First-principles data

MnSnMoO₆ (manganese tin molybdenum oxide) (P4₂nm) / r2SCAN+U / electron density-of-states effective mass: 0.87 m0 / effective conduction band density of states (300 K): 2e+19 cm⁻³ / energy distance to the next-lowest conduction band with the same spin orientation: 0.39 eV / opposite-spin CB edge relative to the overall CB minimum: 1.28 eV / valence-band hole effective mass: 7.4 m0 / hole density-of-states effective mass: 7.7 m0
Ga2 Ge1 S1 (I-42d) / r2SCAN + spin-orbit coupling (remark: The undoped crystal's own electrons and holes change the coefficient by 10 μV/K or more up to 10¹⁸ per cm³ at 900 K, and the second set's often at heavier doping and lower temperature too. Those values hang on the gap, and on giving electrons and holes the same relaxation time. r2SCAN usually makes a gap too narrow. HSE06 gives these bands a gap of 1.54 eV) / thermopower S (undoped, a direction, 900 K): -488 uV/K / c-axis Seebeck coefficient αc (undoped, T = 900 K): -495 uV/K
CsBrF2 (Pnnm), +0.5% biaxial strain in the (010) plane / DFT-PBEsol / lowest optical-branch frequency at the BZ center (negative for an imaginary mode): 25.40 cm^-1 / mean high-frequency relative permittivity: 2.372 / zero-frequency electronic refractive index (directional average): 1.540
Fddd TiSi2(111) on P-6m2 NbN(10-11) / r2SCAN+rVV10 / ideal work of separation: 3.08 J/m² / minimum atom–atom distance between film and substrate: 1.90 Å / contact potential difference Φ(TiSi₂) − Φ(NbN): 0.945 eV
Cs1 S3 Si1 (P-1) / DFT-r2SCAN / static relative permittivity: 7.8
TlIn₂UCl₈ (thallium indium uranium chloride) (P2/m) / r2SCAN+rVV10 / m(U): 1.16 Bohr magnetons
VPdNi₂Ge₂ (vanadium palladium nickel germanide) (P4mm), P = 5 GPa / DFT-PBEsol (remark: without LO-TO splitting) / highest phonon wavenumber at q = 0 (without LO–TO splitting): 314 cm^-1
Sc₂Pd₆Al intermetallic (R-3m) / DFT-r2SCAN / Vzz(Sc): 1.74 ×10²¹ V/m² / electric field gradient asymmetry η at the scandium nucleus: 0.00 / size of the Sc NMR quadrupolar coupling CQ: 9.28 MHz / highest Sc NQR frequency: 1.99 MHz / Vzz(Pd): -9.44 ×10²¹ V/m² / electric field gradient asymmetry η at the palladium nucleus: 0.08
Rh₂PdGe₂ (rhodium palladium germanide) (P4/mbm) / DFT-r2SCAN / unscreened Drude plasma energy: 4.35 eV / lowest unscreened intraband plasma energy over electric-field directions: 3.94 eV / first (lowest) plasmon energy: 21.13 eV / plasmonic quality factor −ε1/ε2 at 633 nm: 0.18 / solar absorptivity of the opaque material: 45 % / daylight transmission at 10 nm thickness: 37 %
La₄ZnN₂ (lanthanum zinc nitride) (Cmcm) / DFT-r2SCAN / Bader partial charge averaged over La sites: 1.30 e / Bader partial charge averaged over Zn sites: -1.56 e / Bader partial charge averaged over N sites: -1.82 e
Hf2 S4 Se2 Zr1 (P3m1), Br dopant on a Se site (BrSe) (next to 3 Hf), sublattice concentration 1/8 / BEEF-vdW (remark: doubtful) / total spin moment per cell: 0.190 Bohr magnetons / highest spin magnetic moment among all atomic sites: 0.029 Bohr magnetons
HfNbNiSi₂ (hafnium niobium nickel silicide) (C2/m), (010)-oriented surface, 3.8 Å slab / DFT-PBEsol / electronic DOS in a window of about ±0.2 eV centered on the Fermi energy: 0.625 states/eV per atom
LaZr₂Ru₂ intermetallic (I4/mmm) / BEEF-vdW (remark: doubtful) / electronic DOS in a window of about ±0.2 eV centered on the Fermi energy: 0.897 states/eV per atom
Mg₂CdZn₂Te₅ (magnesium cadmium zinc telluride) (I-4m2) / r2SCAN+rVV10 and r2SCAN (remark: signs depend on the cell's orientation) / piezoelectric stress coefficient e15: -0.08 C/m2 / piezoelectric stress coefficient e31: -0.05 C/m2
CaZrV2O8 (I-4m2), Mo on V's site, site 2b at 0 0 0.5 / r2SCAN with HSE06 band edges (remark: further charges may be stable) / number of singly occupied orbitals in the +1 charge state: 0.00 / number of singly occupied orbitals in the 0 charge state: 1
NaCuZrSe₃ (sodium copper zirconium selenide) (Pnma) / DFT-HSE06 / calculated min. direct gap: 1.04 eV / bandgap calculated with spin–orbit coupling (SOC): 1.02 eV [experimental value: band gap 1.0 eV (powder, diffuse reflectance)]
Ag2MgSnS3Se (Cm) / DFT-r2SCAN (remark: without LO-TO splitting) / highest phonon wavenumber at q = 0 (without LO–TO splitting): 338 cm^-1
SnS₂ (tin sulfide), two-dimensional (2D) nanosheet / DFT-r2SCAN (remark: without LO-TO splitting) / highest phonon wavenumber at q = 0 (without LO–TO splitting): 361 cm^-1
Sn₄Os₃O₁₄ (tin osmium oxide) (Cmmm), (100)-oriented surface / PET-MAD, on structures that it relaxed and DFT didn't (remark: on (100), O next to Sn, H to O) / MLIP activation barrier Ea for dissociation of adsorbed H₂O at MLIP-optimized geometries: 0.54 eV / H₂O dissociation TS energy from a machine-learning potential on structures it optimized: -0.50 eV / dissociative adsorption energy of H₂O with fragments on neighboring sites, relaxed and evaluated with a machine-learned potential: -0.54 eV
Cd1 Ge1 In2 N4 (I-4) / r2SCAN+rVV10 / net magnetic moment μ: 0.00 μB per atom
BaAsF5 (P-1), at 300 K / DFT-r2SCAN / median mean free path (MFP) of heat-conducting phonons: 5.1 nm / median velocity of the phonons responsible for heat conduction: 1.7 km s⁻¹ / median heat-carrier lifetime: 2.9 ps
PbZn4Te5 (R-3m), at 2 GPa / DFT-r2SCAN / length of lattice vector a: 4.095 Å / lattice constant c: 50.88 Å / ρ_calc: 7.462 g/cm3 / average nearest-neighbor distance ⟨dNN⟩: 2.871 Å / smallest first-neighbour distance of lead: 3.150 Å / d_max from Pb to its first coordination shell: 3.150 Å
C7H7Cl2NO2S (P-1) / r2SCAN+rVV10 / size of the S NMR quadrupolar coupling CQ: 8.66 MHz / highest S NQR frequency: 4.43 MHz
C₂₂H₁₈Cl₂N₂Pd (P-1), P = 2 GPa / rVV10 / calculated direct band gap: 2.318 eV